Computed values

Li₄MgZn₃As₄ (P-43m) | DFT-PBEsol | E_form -0.55 eV atom⁻¹
KOsBr6 (C2/c) | r2SCAN+rVV10 | E_form -0.68 eV atom⁻¹
Cu₃AgCd₂Si₂Te₈ (C2) | SCAN (remark: doubtful: it includes the strain energy of another functional's geometry) | E_form -0.18 eV atom⁻¹
Ti₂Ga (P6₃/mmc) | HSE06+D3 | E_form -0.51 eV atom⁻¹; vs measured: formation enthalpy = -117 kJ/mol, or -0.4042 eV/atom (powder, 298 K, direct synthesis calorimetry)
Hf₆PtTe₂ (P-62m) | DFT-r2SCAN | E_form -0.62 eV atom⁻¹
Bi₅Cu₄S₁₀ (C2/m) | DFT-r2SCAN | E_form -0.36 eV atom⁻¹
Sr₂CoAuN (P4/mmm) | DFT (LDA) | E_form -0.76 eV atom⁻¹
Sr₃Pb₂Ti₆SnO₁₈ (Amm2) | HSEsol | E_form -2.91 eV atom⁻¹
Mg₃ZnO₄ (Pm-3m) | DFT-r2SCAN | E_form -2.64 eV atom⁻¹
Mn2NiSn (P4/mmm) | LAK (remark: doubtful: it includes the strain energy of another functional's geometry) | E_form -0.04 eV atom⁻¹
Mg₂RhIn₃ (R-3m) | DFT-HSE06 | E_form -0.24 eV atom⁻¹
Sc₄AgCu₂Ga (R-3m) | vdW-DF2 (remark: doubtful: it includes the strain energy of another functional's geometry) | E_form -0.32 eV atom⁻¹
SrTa2O6 (Pnma) | DFT-r2SCAN | E_form -3.30 eV atom⁻¹
NiBi₃ (Pnma) | r2SCAN+rVV10 | E_form 0.01 eV atom⁻¹; vs measured: formation enthalpy = -8.001 kJ/mol (298.15 K, solution calorimetry in liquid Bi)
Cu₃CoF₈ (P1) | r2SCAN+U | E_form -1.89 eV atom⁻¹
IrCu₅ (R32) | DFT-r2SCAN | E_form 0.07 eV atom⁻¹
Ba3GeS4 (P4/mmm) | DFT-r2SCAN | E_form -1.74 eV atom⁻¹
thallium(I) orthoborate (Tl₃BO₃) (P6₃/m) | DFT-PBEsol | E_form -1.33 eV atom⁻¹
YInCO (P6₃mc) | DFT-PBEsol | E_form -1.18 eV atom⁻¹
HfMnZn₂ (P6₃mc) | DFT-r2SCAN | E_form -0.23 eV atom⁻¹
LaC (I4/mmm) | r2SCAN+rVV10 | E_form 0.23 eV atom⁻¹
Sr3MgZn (Cmcm) | DFT-r2SCAN | E_form -0.05 eV atom⁻¹
Fe₃Ni₄Pt (Pmma) | DFT-r2SCAN | E_form -0.14 eV atom⁻¹
CaTcIrSi₂ (I-4m2) | DFT-r2SCAN | E_form -0.80 eV atom⁻¹